First-principles data

formula; symmetry; case; functional; remark; result; expt.
Rb2PdCl2F4; I4/mmm; -; DFT-r2SCAN; -; computed band gap 1.72 eV; -
Sc2Au4ZnIn; R-3m; -; DFT-r2SCAN; -; "rigidity modulus 24.8 GPa; E 69.5 GPa; Poisson coefficient 0.40; density ρ 12 g cm⁻³; modulus of hydrostatic compression 117 GPa; A_U 2.7"; -
ZnHoCsTe₃; Cmcm; F_Te center, 8f site, fractional coordinates 0, 0.38, 0.56; r²SCAN+rVV10 with HSE06 band edges; "further charges may be stable; 4f levels left out"; "trap level E_t − E_v (+1/-1) 1.35 eV; trap depth E_c − E_t (+1/-1) 0.73 eV"; -
Sc₂Te₃; Fddd; V_Sc center, 16g (0.12, 0.12, 0.37); r²SCAN+rVV10 with HSE06 band edges; -; "acceptor ionization energy (0/-1) 0.01 eV; trap depth E_c − E_t (0/-1) 0.59 eV; trap level E_t − E_v (-1/-2) 0.03 eV; trap depth E_c − E_t (-1/-2) 0.57 eV; trap level E_t − E_v (-2/-3) 0.07 eV; trap depth E_c − E_t (-2/-3) 0.53 eV"; -
Ruddlesden–Popper V₂Sr₃O₇; -; Br_O center (site 2 of 3), on 1 of 28 sublattice sites; r²SCAN+D3(BJ); doubtful: the cells may be in different spin or electronic states, so their differences needn't come from the stated change; substitutional energy 2.39 eV; -
Pd6TeSe; Amm2; -; DFT-r2SCAN; -; heat of formation -0.19 eV atom⁻¹; -
CuRh₃La₂; R3̄m; -; DFT-r2SCAN; -; "spectral position of the reflectivity minimum 440 nm; dip reflectance 50 %"; -
AgMgF3; R-3c; (11-20) surface, ending in 2 F over F; DFT-r2SCAN; -; "position of filled surface states above the valence band edge 0.30 eV; average surface stress (f_xx + f_yy)/2 (positive in tension) 1.0 N/m"; -
HgCu₂GeTe₂Se₂; Fmm2; -; r²SCAN+rVV10; -; "spectral position of the reflectivity minimum 520 nm; dip reflectance 31 %"; -
AgBa₂O₂Cl; R3̄m; -; r²SCAN+rVV10; -; "n(Ag 4d) per atom summed over filled states 9.6; DOS-weighted average of E − E_VBM over occupied Ag 4d states -2.77 eV; n(Ba 5p) per atom summed over filled states 5.9; DOS-weighted average of E − E_VBM over occupied Ba 5p states -11.01 eV; n(O 2p) per atom summed over filled states 5.3; DOS-weighted average of E − E_VBM over occupied O 2p states -1.47 eV"; -
rock-salt SnSe; Fm3̄m; ε_biax = +0.75% in the (111) plane; DFT-r2SCAN; -; atomic volume 27.3 A^3/atom; unstrained SnSe (Fm-3m): volume 27.27 Å³/atom (diffraction)
FeSc₂Mg; P4/mmm; ε_biax = -2% in the (001) plane; HSE12; -; lowest zone-centre optic mode frequency (negative when imaginary) 174.6 cm-1; -